Computed values

[HSE06+D3] In₂Se₃ [R3m]: ΔH_f = -0.63 eV per atom; vs experiment: formation enthalpy = -275.8 kJ/mol (recommended value from an assessment of experiments)
[r2SCAN+rVV10] Na₄LiBi [R3m]: ΔH_f = -0.28 eV per atom
[r2SCAN+rVV10] (H₃O)Co₂F₇·2H₂O [Cm]: ΔH_f = -1.61 eV per atom
[r2SCAN+rVV10] Cs₄UO₅ [I4/m]: ΔH_f = -2.46 eV per atom
[r2SCAN] SmPtSn [Pnma]: ΔH_f = -1.16 eV per atom
[r2SCAN] Mn₅Ge₃N₈ [P4̄]: ΔH_f = -0.39 eV per atom
[MACE-MPA-0 (machine-learned potential)] L12 Pt₃Ag: ΔH_f = 0.06 eV per atom
[HSE06+D3] CuGaI₂ [P3m1]: ΔH_f = -0.24 eV per atom
[r2SCAN+rVV10] Pb2(I2)(CO3)2 [P21/c]: ΔH_f = -1.20 eV per atom
[PBE] AlB₄O₆N [F4̄3m]: ΔH_f = -2.34 eV per atom
[r2SCAN] BaSrNb2O6 [P4/mmm]: ΔH_f = -3.10 eV per atom
[r2SCAN] Lu₂VPO₈ [I4̄m2] (remark: doubtful: it includes the strain energy of another functional's geometry): ΔH_f = -3.27 eV per atom
[r2SCAN+U] CoMnO3(OH) [Pm]: ΔH_f = -1.43 eV per atom
[LDA] NiCuAl [P3m1]: ΔH_f = -0.15 eV per atom
[HSE06] Ba₂Pb₂Al₂O₇ [P3̄m1]: ΔH_f = -2.45 eV per atom
[r2SCAN] Th2W2Fe15 [R-3m]: ΔH_f = 0.06 eV per atom
[r2SCAN+rVV10] Cs₃Sc₂Br₉ [R3m]: ΔH_f = -2.08 eV per atom
[PBEsol] In2AlP2As [I-4m2]: ΔH_f = -0.30 eV per atom
[r2SCAN] KRhHg₃ [Pm3̄m]: ΔH_f = -0.20 eV per atom
[r2SCAN+rVV10] Na₃GdCl₆ [R3̄]: ΔH_f = -2.34 eV per atom
[r2SCAN+rVV10] K₂Tl₂Al₃F₁₃ [P2₁/m]: ΔH_f = -3.38 eV per atom
[PBEsol] VRuSi [F-43m]: ΔH_f = -0.25 eV per atom
[PBE] Ti₂CSn MAX phase (remark: doubtful: it includes the strain energy of another functional's geometry): ΔH_f = -0.75 eV per atom
[r2SCAN] Lu2Zr3O9 [P-1]: ΔH_f = -3.78 eV per atom
[PBEsol] LaBiAl₂O₆ [P4/nbm]: ΔH_f = -2.75 eV per atom
[r2SCAN] HfTi₂O [Cmmm]: ΔH_f = -1.55 eV per atom
[r2SCAN] Ag₂OsBr₆ [R3̄]: ΔH_f = -0.34 eV per atom
[r2SCAN+U+rVV10] VOF₂ [Ima2]: ΔH_f = -2.83 eV per atom
[r2SCAN] BaPtAl₃ [I4mm]: ΔH_f = -0.65 eV per atom
[r2SCAN+rVV10] LuCrSe₃ [R3c]: ΔH_f = -1.36 eV per atom
[r2SCAN+rVV10] NaCa₂ScO₄ [Cm]: ΔH_f = -3.19 eV per atom
[PBE] CuTaS₂ [P6₃mc]: ΔH_f = -0.78 eV per atom